{"compound": "AgF₃", "space_group": "Im3̄", "method": "r²SCAN", "mean Bader basin volume V_Bader of Ag [Å^3]": 12.2, "mean Bader basin volume V_Bader of F [Å^3]": 15.4}
{"compound": "NpI₄", "space_group": "C2/c", "method": "HSE06", "calculated smallest direct band-gap energy E_g,dir [eV]": 1.55}
{"compound": "W₅Ti₂", "space_group": "R3̄m", "system": "(0001)-oriented surface, W-terminated, with W and W beneath and, on the other side, Ti-terminated, with W beneath", "method": "r²SCAN", "mean surface excess energy per unit area [J m-2]": 3.29, "isotropic part of the mean tensile surface stress [N/m]": 2.1}
{"compound": "Sn₃Zr₅B", "space_group": "P6₃/mcm", "method": "r²SCAN", "u_rms,∥c(Zr, 298 K) [Å]": 0.068, "rms thermal displacement of Zr atoms normal to the c axis at 298 K [Å]": 0.068, "u_rms,∥c(Sn, 298 K) [Å]": 0.083, "rms thermal displacement of Sn atoms normal to the c axis at 298 K [Å]": 0.067, "u_rms,∥c(B, 298 K) [Å]": 0.086, "rms thermal displacement of B atoms normal to the c axis at 298 K [Å]": 0.076}
{"compound": "MgO", "space_group": "P3m1", "method": "r²SCAN", "mean atoms-in-molecules (AIM) charge on Mg [e]": 1.73, "mean atoms-in-molecules (AIM) charge on O [e]": -1.73}
{"compound": "Sc3PbC", "space_group": "Pm-3m", "method": "r²SCAN", "magnetization M [Bohr magnetons per atom]": 0.00}
{"compound": "CoLaGe", "space_group": "I4₁md", "method": "r²SCAN", "V/N [Å^3/atom]": 21.9, "expt.": "CoLaGe (P4/nmm): volume 20.60 Å³/atom (diffraction)"}
{"compound": "Ti2PtAgAl2", "space_group": "P-6m2", "method": "r²SCAN", "remark": "metallic, and in good metals electrons carry most of the heat", "B/G ratio": 2.25, "longitudinal elastic wave velocity (v_l) [km/s]": 5.40, "speed of sound (transverse waves) [km/s]": 2.85, "Debye velocity [km/s]": 3.19, "T_D [K]": 377, "amorphous limit of the lattice thermal conductivity [W/(m K)]": 0.97}
{"compound": "cubic BN", "system": "substitutional C on the N site (CN)", "method": "HSE06", "charge-state transition level (0/+1) referenced to the VBM [eV]": 0.31, "charge-state transition level (0/+1) under the CBM [eV]": 5.48, "charge-state transition level (-1/0) referenced to the VBM [eV]": 1.00, "charge-state transition level (-1/0) under the CBM [eV]": 4.79}
{"compound": "Ca2Sn3O8", "space_group": "P63mc", "system": "at 300 K", "method": "r²SCAN", "κ_L along a in a single 100 nm grain [W/(m K)]": 4.8, "lattice thermal conductivity along the b axis within a single 100 nm grain [W/(m K)]": 4.8, "lattice contribution to the thermal conductivity along c within one grain of size 100 nm [W/(m K)]": 2.4}
{"compound": "C14 Be₂Fe", "method": "r²SCAN", "relative change in magnetic moment per unit volumetric strain, (dM/M)/(dV/V)": 0.87, "bulk modulus B [GPa]": 154}
{"compound": "InTi₃N", "space_group": "Pm3̄m", "method": "PBEsol", "shear modulus (VRH average) [GPa]": 33.76, "modulus of elasticity (Hill average) [GPa]": 94.90, "C11 [GPa]": 192.8, "C12 [GPa]": 154.4, "C44 [GPa]": 49.27, "isotropic Poisson ratio (VRH)": 0.405}
{"compound": "WPaCaO₆", "space_group": "P3̄1c", "method": "HSE06", "calculated smallest direct band-gap energy E_g,dir [eV]": 1.24}
{"compound": "Pt₄Zr₂HfSb₄", "space_group": "I4̄2m", "system": "p-type transport", "method": "HSE06+SOC", "Seebeck coefficient (1e+18 cm⁻³ doping, 900 K) [μV/K]": 690, "Seebeck coefficient (1e+19 cm⁻³ doping, 900 K) [μV/K]": 503, "Seebeck coefficient (1e+20 cm⁻³ doping, 900 K) [μV/K]": 309, "Seebeck coefficient (1e+21 cm⁻³ doping, 900 K) [μV/K]": 134}
{"compound": "Rh₃Zr₂Sc₂", "space_group": "R3̄m", "method": "r²SCAN", "ΔE_f [eV/atom]": -0.81}
{"compound": "La2ZnGa2", "space_group": "C2/m", "method": "r²SCAN", "La 5d orbital occupancy per atom": 2.2, "barycentre of the filled part of the La 5d band referenced to the Fermi energy [eV]": -1.74, "La 4f orbital occupancy per atom": 0.1, "barycentre of the filled part of the La 4f band referenced to the Fermi energy [eV]": -1.05, "Zn 3d orbital occupancy per atom": 9.9, "barycentre of the filled part of the Zn 3d band referenced to the Fermi energy [eV]": -7.20}